{"formula": "amorphous Zr0.49Y0.31Hf0.2O1.556N0.192", "xc": "r2SCAN with HSE06's shift", "remark": "a learned potential made the glass", "computed Tauc bandgap E_g [eV]": 3.820, "refractive index at a wavelength of 633 nm": 2.193}
{"formula": "tilasite (CaMg(AsO4)F)", "case": "Cl replacing O, on the 8f position with (x, y, z) = (0.18, 0.44, 0.92)", "xc": "r2SCAN with HSE06 band edges", "zero-phonon line energy E_ZPL for capture of a hole by the defect with charge -1 [eV]": 3.94, "d_FC (hole capture, initial charge state -1) [eV]": 1.39, "average vibrational quantum for hole capture by a center of charge -1 [meV]": 64, "crossing-point barrier for nonradiative multiphonon hole capture by the center in charge state -1 [eV]": 1.18, "free-to-bound emission peak (radiative hole capture, initial q = -1) [eV]": 2.55}
{"formula": "La2YScS4", "sg": "No. 10", "xc": "r2SCAN", "La 5d orbital occupancy per atom": 2.2, "La 4f orbital occupancy per atom": 0.2, "lanthanum 4f band centre (filled states only, Fermi level at zero) [eV]": -2.44, "Y 4d orbital occupancy per atom": 2.1, "Sc 3d orbital occupancy per atom": 1.8, "scandium 3d band centre (filled states only, Fermi level at zero) [eV]": -3.38}
{"formula": "KMo(SO4)2", "sg": "No. 147", "xc": "r2SCAN+U", "electron effective mass m* [m_0]": 9.30}
{"formula": "AgCuHgSnTe4", "sg": "No. 82", "xc": "r2SCAN+rVV10", "B_0 [GPa]": 48}
{"formula": "monolayer Mo0.25W0.75S2 stacked on monolayer PtSSe", "xc": "HSE06 with r2SCAN's spin-orbit shift", "computed band gap of the bottom layer [eV]": 2.111, "computed band gap of the top layer [eV]": 2.048}
{"formula": "zinc-blende GaAs", "sg": "F-43m", "case": "N on As's site next to a vacancy of As", "xc": "r2SCAN", "remark": "N_As–v_As can rearrange into a lower defect; v_As can rearrange into a lower defect", "binding energy (N(As)^{0} + V(As)^{+3} → (N(As)–V(As))^{+3}, energy cost of separating the pair) [eV]": 0.18, "binding energy (N(As)^{0} + V(As)^{+1} → (N(As)–V(As))^{+1}, energy cost of separating the pair) [eV]": 0.16, "binding energy (N(As)^{0} + V(As)^{-1} → (N(As)–V(As))^{-1}, energy cost of separating the pair) [eV]": 0.21}
{"formula": "Ca2Au", "sg": "Pnma", "xc": "r2SCAN", "bare intraband plasma frequency ħω_p [eV]": 3.14, "smallest principal value of unscreened ħω_p [eV]": 2.85, "position of the lowest plasmon resonance [eV]": 3.53, "width Δ(ħω) of the transparency band above the plasmon [eV]": 0.00, "plasmonic quality factor −ε_1/ε_2 at 633 nm": 0.84, "opaque-surface solar absorptance α_sol [%]": 34}
{"formula": "K2CdSnS4", "sg": "No. 121", "xc": "r2SCAN", "lowest ω_opt(Γ) (< 0 if imaginary) [cm-1]": 67.10, "relative permittivity ε_r (electronic contribution, averaged over directions)": 4.492, "mean long-wavelength refractive index": 2.119, "Δn (n_e − n_o)": 0.275}
{"formula": "GaBF4", "sg": "No. 62", "xc": "r2SCAN", "elastic stiffness C44 [GPa]": 5.7, "elastic stiffness C55 [GPa]": 6.6, "elastic stiffness C66 [GPa]": 9.0}
{"formula": "CuPtAsO6", "sg": "No. 15", "xc": "r2SCAN+U", "Fermi-level density of states g(E_F) in the presence of SOC [per eV per atom]": 0.38}
{"formula": "HfCuGe", "sg": "I4/mmm", "xc": "HSE06+SOC", "intrinsic Seebeck coefficient at 300 K with DOS scattering [μV/K]": -6, "intrinsic Seebeck coefficient at 600 K with DOS scattering [μV/K]": -11, "intrinsic Seebeck coefficient at 900 K with DOS scattering [μV/K]": -16}
{"formula": "CdIn2I2Cl2", "sg": "No. 12", "xc": "r2SCAN+rVV10", "electron effective mass m* [m_0]": 0.75}
{"formula": "Ba3V2O8", "sg": "R-3m", "case": "(0001) surface", "xc": "r2SCAN", "surface energy γ [J m-2]": 0.6}
{"formula": "Sc2SbSe", "sg": "No. 62", "xc": "r2SCAN", "density of states at the Fermi level [per eV per atom]": 0.43}
{"formula": "Ba5YbIn4F24", "sg": "No. 83", "xc": "HSE06", "computed band gap [eV]": 0.4}
{"formula": "Nd4B4O11F2", "sg": "No. 15", "xc": "HSE06", "remark": "4f levels left out", "computed band gap [eV]": 6.8}
{"formula": "BeZn2P2", "sg": "No. 137", "case": "start: r²SCAN", "xc": "GW (G₀W₀@r2SCAN)", "computed band gap [eV]": 1.6}
{"formula": "PtSnS3", "sg": "No. 62", "xc": "r2SCAN+rVV10", "enthalpy of formation [eV atom⁻¹]": -0.4}
{"formula": "alpha-Pt2Si", "case": "ε_[001] = -1%, uniaxial", "xc": "r2SCAN", "lowest ω_opt(Γ) (< 0 if imaginary) [cm-1]": 142.8, "phonon-limited basal-plane resistivity at 300 K [uOhm cm]": 4.783, "ρ_c (phonon-limited, 300 K) [uOhm cm]": 3.492, "total EPC strength λ": 0.278, "average distance an electron travels between collisions at 300 K [nm]": 35.99, "measured": "Pt2Si (I4/mmm): resistivity 35.2 μΩ cm (film, 295 K, four-point probe)"}
{"formula": "Rb2K4Co2O5", "sg": "No. 136", "xc": "r2SCAN", "AFM ordering temperature (T_N) [K]": 17, "mean-field transition temperature T_MF [K]": 315, "asymptotic Curie temperature [K]": -323, "magnon energy bandwidth [meV]": 24}
{"formula": "TaFeRhZn", "sg": "No. 216", "xc": "r2SCAN", "enthalpy of formation [eV atom⁻¹]": -0.3}
{"formula": "Sr4N2S", "sg": "No. 63", "xc": "r2SCAN shifted to the HSE06 gap", "computed blueshift of the absorption onset from the bandgap [eV]": 0.33, "E_onset (direct absorption, α = 10/μm) [eV]": 2.24, "α at 589 nm (direct transitions only) [per μm]": 5.3, "photovoltaic efficiency limit of a 0.5 μm film from direct optical transitions [%]": 21.8}
{"formula": "amorphous Ge21Se79", "xc": "r2SCAN+rVV10", "remark": "a learned potential made the glass; this method failed its lab check; its conductivities tend to be low", "κ_AF at 600 K [W/(m K)]": 0.133}